- Cu2ZrSe3 (space group C2/m, monoclinic): HSE06 net magnetization 0.0 μB/atom
- Ba2La3As3S2 (space group I4/mmm, tetragonal): r²SCAN+rVV10 net magnetization 0.0 μB/atom
- HfFe2O (space group Cmmm, orthorhombic), spiral magnetic structure, 120° turn angle: AM05 net magnetization 0.0 μB/atom
- CsCo2PaO6 (space group Cmcm, orthorhombic): r²SCAN+U net magnetization 0.0 μB/atom
- Co25Ni4 (space group I-43m, cubic): r2SCAN net magnetization 1.7 μB/atom
- K2Fe2CrSe4 (space group C2/m, monoclinic): r2SCAN net magnetization 0.0 μB/atom
- La5Ge3 (space group P63/mcm, hexagonal): revPBE+D3 net magnetization 0.0 μB/atom
- ZrCr2Pd9 (space group P4/mmm): PBEsol net magnetization 0.5 μB/atom
- TbRu2B2 (space group I4/mmm, tetragonal), ε_[110] = -1%, uniaxial: HSEsol net magnetization 1.2 μB/atom
- RbOs2O6 (space group Fd-3m, cubic): r²SCANh (remark: in its own antiferromagnetic order) net magnetization 0.0 μB/atom
- LiPb2OsO6 (space group P21/c): r2SCAN net magnetization 0.1 μB/atom
- zinc carbodiimide (ZnCN2) (space group R3m, rhombohedral): r²SCAN+rVV10 net magnetization 0.0 μB/atom
- Ba3MgTe2S3 (space group Imm2, orthorhombic): r²SCAN+rVV10 net magnetization 0.0 μB/atom
- LaBiZnO4 (space group Pca21): r²SCAN+rVV10 net magnetization 0.0 μB/atom
- bismuth monoselenide (BiSe) (space group R3m, rhombohedral): LDA net magnetization 0.0 μB/atom
- Fe3Ni2 (space group C2/m, monoclinic): OFR2 net magnetization 1.8 μB/atom; vs measured: Fe0.6Ni0.4 (alloy, Fm-3m): saturation moment per atom 1.78 μB (magnetisation)
- SnGe2O6 (space group Pbcn, orthorhombic): r2SCAN net magnetization 0.0 μB/atom
- HfTi2Nb4Mo (space group R3m, rhombohedral): r2SCAN (remark: the magnetic order is undecided) net magnetization 0.0 μB/atom
- La2CuN3 (space group Immm, orthorhombic), (100) in-plane biaxial strain of +1.2%: r2SCAN net magnetization 0.1 μB/atom
- CaUI6 (space group C2/c): r²SCAN+rVV10 net magnetization 0.2 μB/atom
- Ti2NiSi2 (space group C2/m, monoclinic): r2SCAN net magnetization 0.0 μB/atom
- Ca3NiPd (space group P21/m, monoclinic): r2SCAN net magnetization 0.0 μB/atom
- Zn3W3O8 (space group Cm, monoclinic): r²SCAN+U (remark: the magnetic order is undecided) net magnetization 0.0 μB/atom
- Li3Sc5Se8 (space group R-3m, rhombohedral): r2SCAN net magnetization 0.0 μB/atom
- MnSbSe4 (space group P2/m, monoclinic): r²SCAN+rVV10 net magnetization 0.5 μB/atom
- Cs2Pu3RuO12 (space group C2/m): r2SCAN net magnetization 0.6 μB/atom
- FeScF6 (space group R-3, rhombohedral), keeping the FeAuF6 lattice: PBEsol net magnetization 0.6 μB/atom
- MoCrSb4 (space group Cm, monoclinic), (001) in-plane biaxial strain of +1.2%: PBEsol net magnetization 0.0 μB/atom
- K3SiO3(NH2) (space group P-1, triclinic): r2SCAN net magnetization 0.0 μB/atom
- KCo(CO3)(PO4) (space group P-1, triclinic): r²SCAN+U net magnetization 0.1 μB/atom
- Cu2NbO4F (space group Pma2): r2SCAN net magnetization 0.0 μB/atom
- NaTbSe2 (space group R-3m), +1.5% biaxial strain in the (11-20) plane: PBEsol net magnetization 1.5 μB/atom